Computed values

Ti2CSe (P63/mmc) was studied in r2SCAN, where its volume equals 13.4 Å3/atom.
Within r²SCAN+rVV10, Ba2SnSe2S2 (P21/m) is found to have a volume of 30.7 Å3/atom.
Measurements on NaTl2RhF6 (Fm-3m) find a volume of 15.49 Å³/atom (diffraction). NaTl2RhF6 (Fm-3m) was studied in r2SCAN, where its volume equals 15.3 Å3/atom.
Within r²SCAN+rVV10, Bi14O16(SO2)(SO4)4 (C2) is found to have a volume of 14.8 Å3/atom.
Within PET-OMat-S (machine-learned potential), V2Cr2Al5 (Immm) is found to have a volume of 14.1 Å3/atom.
Within HSE06, Sn5SSe3Te (R3m) is found to have a volume of 28.1 Å3/atom.
Experiment gives unstrained Ta3Au (Pm-3n) a volume of 17.78 Å³/atom (diffraction). A15 Ta3Au (Pm-3n) (+1% biaxial strain in the (001) plane) was studied in r²SCAN+SOC, where its volume equals 17.9 Å3/atom.
In the lab, unstrained Cu2ZnSnS4 (I-4) shows a volume of 20.02 Å³/atom (293 K, diffraction). kesterite Cu2ZnSnS4 (+1.2% (001) biaxial strain) was studied in HISS, where its volume equals 20.1 Å3/atom.
Within HSE06, La8Sb3As2S3 (C2/m) (uniaxially strained by +1% along [001]) is found to have a volume of 30.2 Å3/atom.
tetragonal tungsten bronze K2LaNb5O15 (P4/mbm) was studied in r2SCAN, where its volume equals 13.6 Å3/atom.
Experiment gives CaTiO3 (Pnma) a volume of 11.18 Å³/atom (diffraction). cubic CaTiO3 was studied in r2SCAN, where its volume equals 11.4 Å3/atom.
Within r²SCANh, BaSr4O5 (R-3m) is found to have a volume of 17.9 Å3/atom.
Experimentally, FePO4 (P3121) has a volume of 13.94 Å³/atom (diffraction). rodolicoite (FePO4) was studied in r²SCAN+U, where its volume equals 13.8 Å3/atom.
La4AuAl12 (Im-3m) was studied in r2SCAN, where its volume equals 21.2 Å3/atom.
Within r2SCAN, Pd4Cu3Sb2 (C2/m) is found to have a volume of 15.2 Å3/atom.
Tm3RhO6 (R-3) was studied in r2SCAN, where its volume equals 13.1 Å3/atom.
Within r²SCANh, Pb16HfTi15O48 (Fm-3m) is found to have a volume of 12.2 Å3/atom.
Nd28C2O41 (P-1) was studied in r2SCAN, where its volume equals 15.6 Å3/atom.
NiPS3 (C2/m) was studied in HSEsol, where its volume equals 19.0 Å3/atom.
Experimentally, unstrained Mo3Te4 (R-3) has a volume of 24.94 Å³/atom (293 K, diffraction). Chevrel-phase Mo3Te4 (uniaxially strained by +2% along [0001]) was studied in r2SCAN, where its volume equals 26.6 Å3/atom.
CuSnSb2 (I-42d) (at 4.5 GPa) was studied in WC, where its volume equals 27.6 Å3/atom.
As measured, unstrained AgInS2 (I-42d) has a volume of 24.16 Å³/atom (diffraction). Within PET-OMAD-S (machine-learned potential), chalcopyrite AgInS2 (I-42d) (+2.25% (001) biaxial strain) is found to have a volume of 24.1 Å3/atom.
L12 Ni3Co (Pm-3m) was studied in SOGGA, where its volume equals 10.3 Å3/atom.
Within r2SCAN, Au3In2Ga (Cmcm) is found to have a volume of 20.8 Å3/atom.